r²SCAN predicts that hexagonal EuAgSb (space group No. 194) has a shear modulus of 30.6 GPa and a Young's modulus of 76 GPa. In experiments on it, the shear modulus is 30.4 GPa (hexagonal, Ag site fully occupied, ceramic, ultrasonic sound velocities) and the Young's modulus is 75.5 GPa (hexagonal, Ag site fully occupied, ceramic, ultrasonic sound velocities).